First-principles data

DFT (r2SCAN) run on strontium lutetium oxide in Cmcm finished: rms vibrational amplitude of Sr in the a direction at 298 K = 0.068 Å, RMS atomic displacement (Sr, b axis, 298 K) = 0.078 Å, root-mean-square displacement of strontium along the c axis at 298 K = 0.088 Å, rms vibrational amplitude of Lu in the a direction at 298 K = 0.064 Å, RMS atomic displacement (Lu, b axis, 298 K) = 0.065 Å, root-mean-square displacement of lutetium along the c axis at 298 K = 0.065 Å
r2SCAN+rVV10 run on Ga13Cs3As10 in R-3 finished: bulk elastic modulus = 55 GPa
DFT (r2SCAN) run on GaSr2GeN in P21/m, T = 600 K finished: phonon frequency at 50% of cumulative κ_lat (grain size 100 nm) = 60 cm-1, phonon frequency at 90% of cumulative κ_lat (grain size 100 nm) = 114 cm-1
r2SCAN+rVV10 run on SrAsS3 in P1 finished: elastic stiffness C24 = -6.5 GPa, elastic stiffness C25 = -2.6 GPa, elastic stiffness C26 = 0.8 GPa, elastic stiffness C34 = -4.0 GPa, elastic stiffness C35 = -3.0 GPa, elastic stiffness C36 = -5.6 GPa
DFT (r2SCAN) run on Sc8Sb3PTe4 in R-3m finished: 450 nm reflectance = 35 %, 550 nm reflectance = 34 %, 633 nm reflectance = 35 %, 650 nm reflectance = 35 %
DFT (r2SCAN) run on PtSrGe2 in R-3m finished: interband part of Im ε(ω) at a photon energy of 3 eV = 7.7, interband part of Im ε(ω) at a photon energy of 5 eV = 8.6
AM05 run on Al9CoMo2 in P1 finished: density of states within about 0.4 eV of the Fermi energy = 0.516 states/eV per atom
DFT (r2SCAN) run on Pt2RhSi in Cmcm finished: formation enthalpy = -0.60 eV/atom
DFT (r2SCAN) run on LuNi4As2 in P42/mnm finished: partial DOS of Lu 5d states at E_F per eV and Lu atom = 0.46, partial DOS of Lu 4f states at E_F per eV and Lu atom = 0.003, partial DOS of Ni 3d states at E_F per eV and Ni atom = 0.78, partial DOS of As 4s states at E_F per eV and As atom = 0.020, partial DOS of As 4p states at E_F per eV and As atom = 0.34
DFT (r2SCAN) run on Al2CoMn2B2 in Cmmm finished: a-axis length = 2.852 Å, b lattice parameter = 16.69 Å, cell length c = 2.829 Å, calculated density = 6.030 g cm⁻³, mean nearest-neighbor separation = 2.102 Å, closest atom–atom distance = 1.744 Å
r2SCAN+rVV10 with HSE06 band edges run on YOBr/GaS heterobilayer finished: CBO (YOBr − GaS) = 1.37 eV
DFT (r2SCAN) run on LuCaNa2F8 in I-4m2 finished: mean atoms-in-molecules (AIM) charge on Na = 0.91 e, mean atoms-in-molecules (AIM) charge on Ca = 1.70 e, mean atoms-in-molecules (AIM) charge on Lu = 2.47 e, mean atoms-in-molecules (AIM) charge on F = -0.75 e
DFT (r2SCAN) run on In2RhLa5 in Pbam finished: EFG tensor eigenvalue V_zz for Rh = 19.4 ×10²¹ V/m², Rh-site field-gradient asymmetry parameter = 0.31, EFG tensor eigenvalue V_zz for In = 4.78 ×10²¹ V/m², In-site field-gradient asymmetry parameter = 0.78, In quadrupolar coupling constant C_Q (absolute value) = 89.2 MHz, position of the highest-frequency peak in the indium NQR spectrum = 14.1 MHz
PET-OMAD-S+D3(BJ) (machine-learned potential) run on Mo3S2Se3Te in Cm, 2D sheet, thickness of 2 layers finished: energy of cleavage = 0.97 J/m²
DFT (r2SCAN) run on Al3MnCa3Si2 in P-62m finished: reflectance dip wavelength = 660 nm, reflectance at the dip = 47 %
r2SCAN+DMFT at 600 K with a fixed double counting run on Mn8Ti2ZrHf in R3m, double counting: fixed, bands: r2scan, kelvin: 600 finished: minimum of the magnetic-ion character at the VBM and at the CBM (DMFT, 0 if gapless or if the gap is set by a wide band) = 0.00 %
hybrid DFT (HSE06) run on orthorhombic zinc silicon nitride in Pna21, Si 2p3/2 XPS peak finished: binding energy below the valence band edge = 98.69 eV
DFT (r2SCAN) run on dilithium oxide in Fm-3m, +1.5% strain applied along the [001] axis finished: lowest ω_opt(Γ) (< 0 if imaginary) = 448.5 cm-1, average ε_∞ = 2.738, n_∞ (orientational average) = 1.655, double refraction (n_e − n_o) = -0.002 [experiment: unstrained Li2O (Fm-3m): electronic permittivity = 2.68 (infrared reflectivity); unstrained Li2O (antifluorite (C1), Fm-3m): refractive index = 1.644 (at 589 nm)]
r2SCAN+rVV10 run on RbGeClF2 in P21/m finished: mean atoms-in-molecules (AIM) charge on Rb = 0.90 e, mean atoms-in-molecules (AIM) charge on Ge = 1.35 e, mean atoms-in-molecules (AIM) charge on Cl = -0.70 e, mean atoms-in-molecules (AIM) charge on F = -0.78 e
SevenNet-0 (machine-learned potential) run on PbInTe2 in P4/mmm finished: elastic modulus C44 = 12.03 GPa, ν_H = 0.286, speed of sound (longitudinal, polycrystalline) = 2.962 km/s, isotropic aggregate V_S = 1.621 km/s, elastic Debye temperature θ_D = 167.3 K
DFT (r2SCAN) run on Zr2MgN in R-3m finished: shear modulus G = 40.6 GPa, Young modulus = 107 GPa, negative ratio of transverse to axial strain = 0.32, calculated density = 5.08 g cm⁻³, bulk modulus B = 97.5 GPa, A_U = 8.9
DFT (r2SCAN) run on a-HfO2/crystalline W interface (remark: a learned potential made the glass) finished: Φ_m,vac (separated metal slab) = 4.810 eV, unrelaxed work of separation = 2.805 J/m²
DFT (r2SCAN) run on ZnBi3Ba4O12 in Im-3m finished: partial DOS of Ba 5d states at E_F per eV and Ba atom = 0.002, partial DOS of Bi 6s states at E_F per eV and Bi atom = 0.12, partial DOS of Bi 6p states at E_F per eV and Bi atom = 0.014, partial DOS of Zn 3d states at E_F per eV and Zn atom = 0.010, partial DOS of O 2p states at E_F per eV and O atom = 0.069
DFT (r2SCAN) run on ZnPt3Sr2As4 in P-4m2 finished: ω_p = 3.95 eV, root-mean-square Fermi velocity = 7.19 ×10⁵ m/s, ρλ = 23.8 ×10⁻¹⁶ Ω m², ω_p,min = 2.26 eV, maximum plasma frequency = 4.57 eV, best-axis ρλ = 18.2 ×10⁻¹⁶ Ω m²
DFT (r2SCAN) run on BaRe2O8·H2O in P-1, (010) surface, ending in half a plane of O2H4 over O, from the bulk band edges finished: surface ionisation energy = 8.22 eV
DFT (r2SCAN) run on Ga2Ti3Mg2C2 in P-3m1 finished: computed electronic band gap = 0.00 eV
hybrid DFT (HSE06) run on gallium mononitride, Zn-Ca pair (Zn_Ga–Ca_Ga) finished: pair binding energy for Fermi energy at mid-gap (positive = bound) = -0.48 eV, pair binding energy for Fermi energy at the conduction band edge (positive = bound) = -0.48 eV, pair binding energy for neutral pair from neutral constituents (positive = bound) = 0.47 eV
DFT (r2SCAN) run on Sc5BS4 in I4/m finished: bare intraband plasma frequency ħω_p = 4.07 eV, smallest principal Drude plasma energy ħω_p = 3.86 eV, lowest-energy plasmon = 12.14 eV, absorptance averaged over the solar spectrum in the opaque limit = 58 %, visible transmittance T_vis at a film thickness of 10 nm = 47 %, hyperbolic bandwidth = 0.00 eV
r2SCAN+rVV10 shifted to the HSE06 gap run on C8H16CuN2O5 in Pmmn finished: refractive index along the a axis at 589 nm = 1.72, refractive index n along [010] at λ = 589 nm = 1.66, n_c(589 nm) = 1.68
r2SCAN+rVV10 run on ScAl3N4(010) [Cm] [wurtzite (11-20)] grown on CaNb2O4(010) [Pbcm] finished: ideal work of separation = 1.20 J/m², d_min (film–substrate) = 2.08 Å, interfacial dipole shift = -0.21 eV
DFT (r2SCAN) run on Ca3BN3 in P4/mmm, (1 0 0)-oriented surface, outermost layer a half-occupied layer of Ca2N, subsurface CaBN2 (remark: The ionisation energy lies outside the usual range, so it may be wrong) finished: surface energy σ = 1.00 J/m²
r2SCAN with spin–orbit coupling run on Fe9HfSc2 in R-3m finished: m_orb(Sc) for M ∥ c = -0.002 μB, m_orb(Sc) for M ∥ a = -0.004 μB